formula & functional & mean lattice thermal conductivity at 300 K [W/(m K)] & lattice thermal conductivity across the c axis at 300 K [W/(m K)] & lattice thermal conductivity along the c axis at 300 K [W/(m K)] & mean lattice thermal conductivity at 300 K with a single isotope of each element [W/(m K)] & experimental value \\
\hline
epsilon-InSe & PET-OMAD-S+D3(BJ) (machine-learned potential) & 5.664 & 7.697 & 1.597 & 5.762 & InSe (R3m): thermal conductivity = 8.5 W/(m K) (in the basal plane, 295 K, beam-offset time-domain thermoreflectance), thermal conductivity = 0.76 W/(m K) (along c, 295 K, time-domain thermoreflectance); InSe (γ, R3m): thermal conductivity = 10.42 W/(m K) (in the basal plane) \\